Task: estimate the r2SCAN result for γ-CsPbI3 (space group Pnma) (-0.5% biaxial strain in the (001) plane) (remark: without LO-TO splitting).
Answer: ω$_{max}$(Γ) 116 cm⁻¹

Q: What does PET-OMat-S (machine-learned potential) give for trigonal Al$_2$Ga$_3$InN$_6$ (space group P3m1, no. 156) (remark: without LO-TO splitting)?
A: The ω$_{max}$(Γ) is 768 cm⁻¹.

Q: What does HSE06 give for rhombohedral C$_2$NbTi (space group R3m, no. 160) (remark: without LO-TO splitting)?
A: The ω$_{max}$(Γ) is 737 cm⁻¹.

Q: What does r2SCAN+D3(BJ) give for orthorhombic TlOCl (thallium oxychloride) (space group Pmmn, no. 59) (remark: without LO-TO splitting)?
A: The ω$_{max}$(Γ) is 561 cm⁻¹.

Q: What does PBEsol give for tetragonal Cu$_8$Ru (space group I4/mmm, no. 139) (remark: without LO-TO splitting)?
A: The ω$_{max}$(Γ) is 239 cm⁻¹.

Task: estimate the N12 result for tetragonal NaBiS$_2$ (sodium bismuth sulfide) (space group I4$_1$/amd, no. 141) (remark: without LO-TO splitting).
Answer: ω$_{max}$(Γ) 229 cm⁻¹

Q: What does r2SCAN give for orthorhombic Ba$_2$O$_3$Sr (space group Immm, no. 71) (-3% axial strain in the [010] direction) (remark: without LO-TO splitting)?
A: The ω$_{max}$(Γ) is 314 cm⁻¹.

Task: estimate the PBEsol result for hexagonal Eu$_2$GeSnZn$_2$ (space group P$\bar{6}$m2, no. 187) (remark: without LO-TO splitting).
Answer: ω$_{max}$(Γ) 221 cm⁻¹

Q: What does PBEsol give for Sr2NbO4 (space group I4/mmm) (+2% uniaxial strain along [110], other dimensions held) (remark: without LO-TO splitting)?
A: The ω$_{max}$(Γ) is 599 cm⁻¹.

Task: estimate the PBEsol result for Ta4RhNi (space group I422) (remark: without LO-TO splitting).
Answer: ω$_{max}$(Γ) 344 cm⁻¹

Q: What does r2SCAN+rVV10 give for rhombohedral CdInSbSe (space group R3m, no. 160) (remark: without LO-TO splitting)?
A: The ω$_{max}$(Γ) is 190 cm⁻¹.

Task: estimate the r2SCAN result for orthorhombic S$_4$SrTb$_2$ (space group Pnma, no. 62) (remark: without LO-TO splitting).
Answer: ω$_{max}$(Γ) 346 cm⁻¹

Task: estimate the PET-OMat-S (machine-learned potential) result for tetragonal Al$_6$IrNi$_4$Pt (space group I4mm, no. 107) (remark: without LO-TO splitting).
Answer: ω$_{max}$(Γ) 353 cm⁻¹

Task: estimate the r2SCAN result for orthorhombic BaKO$_4$V (space group Pnma, no. 62) (remark: has imaginary modes; without LO-TO splitting).
Answer: ω$_{max}$(Γ) 897 cm⁻¹

Task: estimate the r2SCAN result for monoclinic CsCdPO$_4$ (cesium cadmium phosphate) (space group P2$_1$, no. 4) (remark: without LO-TO splitting).
Answer: ω$_{max}$(Γ) 1077 cm⁻¹

Task: estimate the PET-OMat-S (machine-learned potential) result for tetragonal Al$_2$Co$_2$NiPt (space group P4mm, no. 99) (remark: without LO-TO splitting).
Answer: ω$_{max}$(Γ) 360 cm⁻¹

Q: What does r2SCAN+rVV10 give for rhombohedral GeSb$_2$Te$_4$ (GST124) (space group R3m, no. 160) (biaxially strained by +2% in the (0001) plane) (remark: without LO-TO splitting)?
A: The ω$_{max}$(Γ) is 177 cm⁻¹.
Experimentally, GeSb2Te4 (alloy, R-3m) has a highest zone-centre phonon of 172.5 cm⁻¹ (film, Raman scattering at 633 nm).

Q: What does PBEsol give for monoclinic Si$_2$TaV (space group P2/m, no. 10) (remark: without LO-TO splitting)?
A: The ω$_{max}$(Γ) is 414 cm⁻¹.

Task: estimate the PBEsol result for tetragonal CuGeSiTi (space group P4/nmm, no. 129) (remark: without LO-TO splitting).
Answer: ω$_{max}$(Γ) 354 cm⁻¹

Task: estimate the r2SCAN result for tetragonal Fe$_2$LaP$_2$ (space group I4/mmm, no. 139) (remark: without LO-TO splitting).
Answer: ω$_{max}$(Γ) 360 cm⁻¹

Q: What does r2SCAN+U give for triclinic BaCrF$_8$Sr$_2$ (space group P$\bar{1}$, no. 2) (remark: without LO-TO splitting)?
A: The ω$_{max}$(Γ) is 472 cm⁻¹.

Task: estimate the PET-OMat-S (machine-learned potential) result for D022 Pt$_3$V (space group I4/mmm, no. 139) (remark: without LO-TO splitting).
Answer: ω$_{max}$(Γ) 177 cm⁻¹

Task: estimate the r2SCAN+rVV10 result for rhombohedral AlGaSb$_2$ (space group R3m, no. 160) (remark: without LO-TO splitting).
Answer: ω$_{max}$(Γ) 324 cm⁻¹

Q: What does r2SCAN give for ilmenite nickel titanate (space group R$\bar{3}$, no. 148) (+3% axial strain in the [1$\bar{1}$00] direction) (remark: not the ground state; without LO-TO splitting)?
A: The ω$_{max}$(Γ) is 687 cm⁻¹.
Measurements on unstrained NiTiO3 (R-3) find a highest zone-centre phonon of 705 cm⁻¹ (powder, Raman spectroscopy).

Task: estimate the PBEsol result for orthorhombic Al$_2$Co$_3$Pt$_3$ (space group Pmmm, no. 47) (remark: without LO-TO splitting).
Answer: ω$_{max}$(Γ) 347 cm⁻¹

Q: What does r2SCAN give for hexagonal Nb$_3$Ta$_4$ (space group P6/mmm, no. 191) (remark: without LO-TO splitting)?
A: The ω$_{max}$(Γ) is 323 cm⁻¹.

Q: What does r2SCAN give for monoclinic HgPb$_2$Se$_6$Sn$_3$ (space group C2/m, no. 12) (remark: without LO-TO splitting)?
A: The ω$_{max}$(Γ) is 187 cm⁻¹.

Q: What does r2SCAN+rVV10 give for LaPdSb (space group P63/mmc) (remark: has imaginary modes; without LO-TO splitting)?
A: The ω$_{max}$(Γ) is 187 cm⁻¹.

Q: What does SevenNet-0 (machine-learned potential) give for InTi2AlSb4 (space group R3m) (remark: without LO-TO splitting)?
A: The ω$_{max}$(Γ) is 275 cm⁻¹.

Task: estimate the r2SCAN result for Sr3Sc2O5S (space group P4/mmm) (remark: without LO-TO splitting).
Answer: ω$_{max}$(Γ) 742 cm⁻¹

Q: What does r2SCAN give for monoclinic Cu$_2$Se$_3$Zr (space group C2/m, no. 12) (remark: without LO-TO splitting)?
A: The ω$_{max}$(Γ) is 272 cm⁻¹.

Q: What does PBEsol give for tetragonal Ag$_2$BO$_4$Sc (space group I$\bar{4}$, no. 82) (shear strain of +3.6% between the [100] and [001] directions) (remark: without LO-TO splitting)?
A: The ω$_{max}$(Γ) is 846 cm⁻¹.